Simulation summary

GaV2N MAX phase was studied in PBEsol, where its net moment equals 0.00 μB per atom.
6R-TaS2 (R3m) was studied in r2SCAN+rVV10 (remark: the magnetic order is undecided), where its net moment equals 0.08 μB per atom.
As measured, PtCo (P4/mmm) has a net moment of 1.2 μB/atom. fct PtCo was studied in LDA, where its net moment equals 1.03 μB per atom.
Within r²SCAN, NbScSi (I4/mmm) is found to have a net moment of 0.00 μB per atom.